Measured properties

| compound | volume of the conventional unit cell [Å³], measured |
|---|---|
| Fe2P4Pb3O16 (P21/c, Z = 2, diffraction) | 677 |
| YRhSn (Fe2P type, P-62m, 9 atoms per cell, X-ray diffraction) | 186 |
| V2Pb4Se6O21 (Fdd2, 264 atoms per cell, 296 K, diffraction) | 3980 |
| La (hexagonal, P63/mmc, 4 atoms per cell) | 150 |
| ZnCl2 (Pna21, Z = 4, X-ray diffraction) | 304 |
| LiF (Fm-3m, 8 atoms per cell) | 65 |
| MnTe (P63/mmc, 4 atoms per cell, 298 K, synchrotron powder XRD) | 100 |
| ErNiGe2 (Immm, Z = 8, 293 K, diffraction) | 546 |
| Rb2ZrCl6 (Fm-3m, 36 atoms per cell, diffraction) | 1050 |
| HoN (Fm-3m, 8 atoms per cell, diffraction) | 116 |
| C6H2CaO4 (R-3, hexagonal axes, 117 atoms per cell, 190 K, diffraction) | 1340 |
| FeSe (tetragonal PbO-type, P4/nmm, Z = 2) | 79 |
| RbLaSe2 (R-3m, hexagonal axes, 12 atoms per cell, 153 K, diffraction) | 403 |
| Al2CdS4 (I-4, 14 atoms per cell, diffraction) | 320 |
| Al2Cu (theta, tetragonal, I4/mcm, 12 atoms per cell, diffraction) | 180 |
| MgO (Fm-3m, Z = 4, 300 K, diffraction) | 75 |
| C2HF (P-1, 40 atoms per cell, 293 K, diffraction) | 448 |
| Fe4N (γ, Pm-3m, 5 atoms per cell, powder, in multiphase product, ammonia at 350 C, X-ray diffraction) | 55 |
| K3SbS4 (Cmc21, 32 atoms per cell, diffraction) | 932 |
| Tm2O3 (Ia-3, 80 atoms per cell, powder, 298 K, X-ray diffraction with Si standard) | 1150 |
| Co2B (tetragonal I4/mcm, I4/mcm, Z = 4, 0 K) | 105 |